Computed values

Calculations on In3P2As (#139) with MN15-L yield a N(E) within ~0.2 eV of EF of 0.490 states/eV per atom.
With r2SCAN, we obtain for Sr2ScPd4Sb3 (#115) a cell volume per atom of 23.0 Å^3/atom.
Calculations on K2Sb2SeS3 (#1) with r²SCAN+rVV10 yield a formation energy per atom of -0.85 eV atom⁻¹.
Calculations on the (001) surface of SrZrO3 (Pnma) (ending in 2 O over O) with r2SCAN yield a vertical relaxation of surface oxygen (negative towards the centre of the slab) of -0.33 Å.
Calculations on substitutional F on the O site (FO) in MgGa4O7 (#15) (site 8f at 0.1 0.24 0.61, in the growth that favours it most) with r²SCAN with HSE06 band edges yield a defect formation energy at the valence band maximum (q = +1) of -2.48 eV and a defect formation energy at the valence band maximum (q = -1) of 5.68 eV.
In experiments on LaNi2Si (R-3m), the volume is 17.63 Å³/atom (293 K, diffraction). Calculations on LaNi2Si (Cmcm) with r2SCAN yield a cell volume per atom of 17.2 Å^3/atom.
With r²SCAN+rVV10, we obtain for Fm-3m Al(111) on P6/mmm VB2(10-12), fit 4 a work of separation per unit area of 3.19 J/m2, a shortest nearest-neighbor distance across the interface of 2.14 Å and an interfacial contact potential of 0.313 eV.
With r2SCAN, we obtain for TiMn3 (C2/m) an avg. Bader charge (Ti) of 1.25 e and an avg. Bader charge (Mn) of -0.42 e.
With HLE17, we obtain for substitutional Pb on the Sc site (PbSc) (site 2 of 2) in YSc4In2N7 (#12) (1 in 8) a net spin magnetization integrated over the cell of 1.001 μB and a largest on-site spin moment of 0.205 μB.
With r2SCAN, we obtain for Nb2VW (#123) a cell volume per atom of 16.6 Å^3/atom.
With GW (G0W0@r²SCAN), we obtain for Mg6VO8 (#225) a calculated minimum direct energy gap of 2.34 eV, a VBM splitting between the two spin channels of 2.78 eV, a magnitude of the conduction-band-edge exchange splitting of 0.61 eV, a Z_VBM of 0.71 and a quasi-particle pole strength at the conduction band bottom of 0.71.
Calculations on TaVO4 (111) (#18) with r²SCAN+rVV10 yield a specific surface energy of 1.48 J/m2.
Calculations on K4Ti3S14 (10-1) (#15) (S termination above K, from the bulk band edges) with HSE06 yield a surface ionization energy of 5.21 eV.
Calculations on Ag(BF4)F (#15) with r2SCAN yield a maximum spin moment within an atomic sphere of 0.45 μB, an average spin splitting within 1 eV below the valence band maximum of 0.010 eV, a mean spin-splitting energy over the first 1 eV of the unoccupied bands of 0.014 eV and an energy of the lowest competing magnetic order relative to the lowest altermagnetic order of -0.1 meV per magnetic atom.
With r2SCAN, we obtain for AgNpO4 (#166) a bulk modulus of 111 GPa.
With r²SCAN+rVV10, we obtain for LiNi2Si (#225) a cell volume per atom of 10.3 Å^3/atom.
Calculations on an O-site vacancy complexed with substitutional Mg on the Ti site (VO–MgTi) in rutile TiO2 (#136) with HSE06 (remark: sensitive to the host's soft mode) yield a net magnetic moment of the defect with charge 0 of 0 μB and a net magnetic moment of the defect with charge -1 of 1 μB.
Calculations on CuMnTe4 (#10) with r²SCAN+rVV10 (remark: the magnetic order is undecided) yield a maximum magnetic moment on an individual atom of 3.91 μB, a magnetisation μ0M of 0.28 T, a magnitude of the spin polarisation P at the Fermi energy of 19 % and an energetic preference for ferromagnetism over the lowest-lying alternative ordering of 0.0 meV per magnetic atom.
With HSE12, we obtain for BaIr4Ge6 (001) (#121) (13.4 Å film) a calculated E_gap of 0.00 eV.
Calculations on CaMnCuC (#129) with r2SCAN yield a CIELAB lightness L* of 75, a CIELAB a* (+ red, − green) of 2, a CIELAB b* of 12 and a colour coordinate C* (CIELAB) of 12.
Calculations on MnZrSe3 (#11) with r²SCAN+rVV10 yield a ρ of 5.59 g cm⁻³, an energy relative to competing phases of 57 meV per atom, a cohesive energy of 4.77 eV atom⁻¹ and a DOS(EF) of 0.33 per eV per atom.
Calculations on the KMgF3(110)–Mg(0001) interface with r²SCAN+rVV10 with HSE06 band edges yield an n-type SBH of 2.38 eV.
Calculations on C15H15N3O2 (#2) (at 4 GPa) with PBEsol+D3(BJ) yield a conduction-band effective mass of 1.78 m0.
With PBEsol, we obtain for BaCuAl3 (#107) a lowest ω_opt(Γ) (< 0 if imaginary) of 104.5 cm^-1, a phonon-limited in-plane resistivity ρab at 300 K of 20.39 μΩ cm, a phonon contribution to the c-axis resistivity at 300 K of 29.28 μΩ cm, an e-ph coupling constant of 0.471 and a 300 K electron mean free path of 6.554 nm.